Computed values

a-Si–Al–O–N (23.5 at.% Si, 15 at.% Al, 45.5 at.% O and 16 at.% N) by r2SCAN+rVV10 (remark: a learned potential made the glass) => Cahill-Pohl minimum thermal conductivity at 300 K 1.4 W/(m K), Cahill-Pohl minimum thermal conductivity at high temperature 1.8 W/(m K), longitudinal speed of sound 7.89 km/s, transverse speed of sound 4.49 km/s
SrSn<sub>4</sub> intermetallic (I4/mmm, No. 139) by r²SCAN => volume 31.6 Å³/atom; vs measured: SrSn4 (Cmcm): volume = 28.32 Å³/atom (293 K, diffraction)
cadmium aluminum oxide (CdAl<sub>4</sub>O<sub>7</sub>) (C2/c, No. 15) by r²SCAN => electron Frohlich coupling 2.49, electron polaron binding 150 meV, electron polaron mass 0.69 m_e, hole Frohlich coupling 7.42, mean longitudinal polar phonon 58 meV
neodymium manganese copper arsenide (Nd<sub>2</sub>Mn<sub>3</sub>Cu<sub>9</sub>As<sub>7</sub>) (P-6, No. 174) by r2SCAN+DMFT at 600 K with a fixed double counting, paramagnetic (remark: 4f levels left out; 4f moments left out) => paramagnet's gap by DMFT 0.0 eV, largest instantaneous local moment along one axis by DMFT 3.97 μB, paramagnet's largest lasting local moment along one axis by DMFT 3.88 μB
4H-SiC (P6<sub>3</sub>mc, No. 186), F at an interstitial site (F<sub>i</sub>) by r²SCAN => transition level above valence band (+1/-1) 0.50 eV
magnesium zirconium nitride (Mg<sub>4</sub>ZrN<sub>4</sub>) (P-1, No. 2), p-type transport by HSE06 + SOC => Seebeck coefficient at 600 K (doping 1e+18 per cm³) 747 μV/K, Seebeck coefficient at 600 K (doping 1e+19 per cm³) 549 μV/K, Seebeck coefficient at 600 K (doping 1e+20 per cm³) 352 μV/K, Seebeck coefficient at 600 K (doping 1e+21 per cm³) 163 μV/K
ErPS (Pnma, No. 62) by r²SCAN => mean Bader charge (Er) 1.89 e, mean Bader charge (P) -0.58 e, mean Bader charge (S) -1.31 e
calcium ruthenium nickel germanide (Ca<sub>2</sub>RuNiGe<sub>2</sub>) (P-4m2, No. 115) by PET-OMat-S (machine-learned potential) => lowest optical phonon at the zone centre (negative if imaginary) 117.8 cm⁻¹
Rb4SrPu3O12 (Im-3m) by r2SCAN+U => site moments (Pu) 1.93 μB
MgCu<sub>2</sub>Ga intermetallic (Fm-3m, No. 225) by r²SCAN => states at the Fermi level per eV per atom of its element (Cu 3d) 0.062, states at the Fermi level per eV per atom of its element (Ga 4s) 0.050, states at the Fermi level per eV per atom of its element (Ga 4p) 0.41
Cu<sub>2</sub>PbS<sub>2</sub>Se (Cm, No. 8) by LDA => density of states within about 0.4 eV of the Fermi level 0.587 states/eV per atom
cadmium zinc tin arsenide (CdZnSn<sub>2</sub>As<sub>4</sub>) (I-4, No. 82), n-type carriers by r2SCAN + SOC (remark: The undoped crystal's own electrons and holes change the coefficient by 10 μV/K or more up to 10¹⁸ per cm³ at 600 K and up to 10¹⁸ at 900 K, and the second set's often at heavier doping and lower temperature too. Those values hang on the gap, and on giving electrons and holes the same relaxation time. r2SCAN usually makes a gap too narrow. HSE06 gives these bands a gap of 0.45 eV) => highest power factor over relaxation time (300 K) 0.43 ×10¹⁰ W/(m K² s), highest power factor over relaxation time (600 K) 1.8 ×10¹⁰ W/(m K² s), highest power factor over relaxation time (900 K) 5.4 ×10¹⁰ W/(m K² s)
monoclinic HfO<sub>2</sub>, La–La complex (LaHf–LaHf) by r²SCAN => lowest energy found relative to the nearest pair (charge -2, 4.54 Å apart) 0.03 eV
Pt<sub>2</sub>Al intermetallic (Pnma, No. 62) by GGA-PBEsol => density of states within about 0.4 eV of the Fermi level 0.368 states/eV per atom, shear modulus (Hill average) 67.58 GPa, Young's modulus (Hill average) 184.6 GPa, Poisson's ratio (Hill average) 0.366, longitudinal speed of sound in a polycrystal 4.471 km/s, transverse speed of sound in a polycrystal 2.056 km/s
magnesium bismuth nitride (Mg<sub>3</sub>BiN) (Pm-3m, No. 221), N on the Bi site (NBi) by HSE => transition level above valence band (+2/0) 0.24 eV, transition level below conduction band (+2/0) 1.02 eV
strontium palladium tin silicide (SrPdSnSi<sub>2</sub>) (I4mm, No. 107) by r²SCAN => states at Fermi level with spin-orbit coupling 0.34 per eV per atom